Simulation summary

* tetragonal Al1 Bi1 O6 Sr2 (space group I4/m, tetragonal): PBEsol cell volume per atom 12.5 A^3/atom
* TlAgCdTe3 (space group Cm): r2SCAN+rVV10 cell volume per atom 34.6 A^3/atom
* hexagonal As1 Ca1 (space group P6$_3$/mmc, hexagonal), non-spin-polarized: r2SCAN cell volume per atom 26.3 A^3/atom [expt.: As1 Ca1 (P-62m): volume = 26.39 Å³/atom (diffraction)]
* monoclinic Cd1 Cs2 Ge1 Te4 (space group C2, monoclinic): r2SCAN+rVV10 cell volume per atom 40.9 A^3/atom
* hexagonal perovskite Ba$_5$Ta$_4$O$_{15}$, (0001) in-plane biaxial strain of +2%: PET-OMAD-S+D3(BJ) (machine-learned potential) cell volume per atom 14.2 A^3/atom [expt.: unstrained Ba5Ta4O15 (P-3m1): volume = 14.23 Å³/atom (diffraction)]
* monoclinic Np1 O6 S1 (space group P2$_1$/c, monoclinic): r2SCAN cell volume per atom 15.4 A^3/atom
* HgSe (space group Pmn21): PET-OMAD-S (machine-learned potential) cell volume per atom 26.4 A^3/atom [expt.: HgSe (F-43m): volume = 28.07 Å³/atom (diffraction)]
* tetragonal Al2 Mg1 Se4 (space group I$\bar{4}$2m, tetragonal), (001) in-plane biaxial strain of +3%: LDA cell volume per atom 24.6 A^3/atom
* spinel MgTi2S4 (space group Fd-3m): r2SCAN cell volume per atom 19.8 A^3/atom
* CuAu2Zn3 (space group P4/mmm): r2SCAN cell volume per atom 14.6 A^3/atom
* tetragonal Au4 Sn1 Sr5 (space group P4/mmm, tetragonal): r2SCAN cell volume per atom 28.6 A^3/atom
* orthorhombic La3 O11 Ta1 Ti2 (space group Pmc2$_1$, orthorhombic): r2SCAN cell volume per atom 13.1 A^3/atom
* cubic barium magnesium rhenium oxide (Ba$_2$MgReO$_6$) (space group Fm$\bar{3}$m, cubic): r2SCAN cell volume per atom 13.2 A^3/atom [expt.: volume = 13.21 Å³/atom (diffraction)]
* trigonal Ge3 Se1 Te2 (space group P3m1, trigonal), (0001) in-plane biaxial strain of +1.2%: HSE06 cell volume per atom 26.3 A^3/atom
* Ta2PtCu3 (space group R-3m): HISS cell volume per atom 14.2 A^3/atom
* ScCl3 (space group R-3): revTPSS (remark: it relaxed far from the starting structure) cell volume per atom 33.2 A^3/atom [expt.: volume = 26.11 Å³/atom (293 K, diffraction)]
* tetragonal Al1 Lu4 Mg3 (space group P4/mmm, tetragonal): HSE06 cell volume per atom 25.0 A^3/atom
* cubic Ag1 In1 Mg1 (space group F$\bar{4}$3m, cubic): PET-OMAD-S (machine-learned potential) cell volume per atom 22.6 A^3/atom
* mixed-valence perovskite CsAuBr3: LAK cell volume per atom 36.1 A^3/atom
* monoclinic Pb1 S2 Se2 Zn3 (space group Pm, monoclinic): HISS cell volume per atom 24.2 A^3/atom
* triclinic Ca3 Mn2 O9 Sb1 (space group P$\bar{1}$, triclinic): r2SCAN+U cell volume per atom 11.2 A^3/atom
* cubic In1 O1 Sr3 (space group Pm$\bar{3}$m, cubic), (001) in-plane biaxial strain of -1%: SevenNet-l3i5 (machine-learned potential) cell volume per atom 28.5 A^3/atom
* La4CO3 (space group Cmmm): r2SCAN cell volume per atom 18.1 A^3/atom
* tetragonal Ba1 Pd2 Zn9 (space group I4$_1$/amd, tetragonal): r2SCAN cell volume per atom 16.8 A^3/atom